Calculated properties

PET-OMat-S (machine-learned potential) predicts that K3In2Cl5 (space group I4/mmm) has an E_form of -1.65 eV/atom.

r2SCAN predicts that CaAu4Ge2 (space group C2/m) has a shortest Au–Ge distance of 2.54 Å and a shortest Ca–Au distance of 3.19 Å.

r²SCAN+rVV10 predicts that C9H11AlO2S (space group P-1) has a me* at 17° from [110] of 2.5 mₑ, an effective mass of electrons at an angle of 22° to the crystallographic a axis of 5.1 mₑ and a me* at 19° from the ab-plane normal of 7.3 mₑ.

LDA gives Na2Ti2Sb2O (space group I4/mmm) an E_form of -1.22 eV/atom.

MACE-MPA-0 (machine-learned potential) gives SrMg2PtPb (space group I4mm) (remark: doubtful: it relaxed to a cell whose proportions differ from the given one's by over 8%) a lowest optical phonon frequency at Γ (imaginary shown as negative) of 58.44 cm^-1.

r²SCAN+rVV10 gives KAg3Te2 (space group C2/m) a density-of-states mass of conduction electrons of 0.17 mₑ, an electron effective density of states (Nc) at room temperature of 1.8e+18 per cm³, a gap to the next-higher conduction band of 0.66 eV, a mh of 0.52 mₑ, a density of states effective mass of holes of 1.6 mₑ and a NV (300 K) of 5.1e+19 per cm³.

r2SCAN gives CaIrO3-type MgSiO3 a Fröhlich-model mass m* of valence-band holes of 2.8 mₑ and a Frohlich mass (electron) of 0.40 mₑ.

r²SCAN+rVV10 predicts that P3221 SiO2(10-10) on P63mc AlN(11-20) has a shortest interatomic distance across the interface of 1.74 Å.

r²SCAN with spin–orbit coupling gives InSnSe3 (space group P-1) (remark: The undoped crystal's own electrons and holes change the coefficient by 10 μV/K or more up to 10²¹ per cm³ at 300 K, up to 10²¹ at 600 K and up to 10²¹ at 900 K, and the second set's often at heavier doping and lower temperature too. Those values, of which some even have their sign reversed, hang on the overlap, and on giving electrons and holes the same relaxation time. r2SCAN can close a real gap. HSE06 gives these bands no gap) an undoped Seebeck coefficient at room temperature in the density-of-states scattering model of 7 uV/K, an undoped Seebeck coefficient at 600 K in the density-of-states scattering model of 9 uV/K and an undoped Seebeck coefficient at 900 K in the density-of-states scattering model of 4 uV/K.

r2SCAN gives cuprostibite (Cu2Sb) a r.m.s. amplitude of thermal vibration of Cu along the c-axis at T = 298 K of 0.101 Å, a Cu RMS displacement ⊥ c at 298 K of 0.113 Å, a r.m.s. amplitude of thermal vibration of Sb along the c-axis at T = 298 K of 0.085 Å and a Sb RMS displacement ⊥ c at 298 K of 0.094 Å.

PBEsol gives ZrGeO4 (space group I41/amd) a bulk modulus B0 of 205 GPa. Experiment gives ZrGeO4 (I41/a) a bulk modulus of 238 GPa (high-pressure angle-dispersive powder X-ray diffraction).

r2SCAN predicts that Y4ScS4 (space group I4/m) has an unscreened intraband plasma energy of 3.57 eV, a smallest principal Drude plasma energy ħω_p of 3.48 eV, a lowest plasmon frequency of 12.90 eV, a plasmonic quality factor −ε1/ε2 at 633 nm of 1.1, a solar absorptance of an opaque sample of 39 % and a luminous transmittance of a 10 nm thick film of 50 %.

r2SCAN predicts that V3WMo (space group C2/m) has an ε2^inter(3 eV) of 21 and an ε2^inter(5 eV) of 17.

LDA predicts that Ga4PAs2Sb (space group P-42m) has a θD from elastic constants of 330.8 K.

HSE06 predicts that Br in an interstitial position (Br_i) in amorphous Al2O3 (site-averaged) (remark: this method failed its lab check; a learned potential made the glass) has a U_eff (q = 0) of -0.71 eV.

HSE06 gives GeAs2Te4 (space group Pnma) a theoretical min. direct gap of 1.03 eV, a theoretical band gap with SOC of 0.78 eV and a theoretical Eg^dir (with SOC) of 0.90 eV.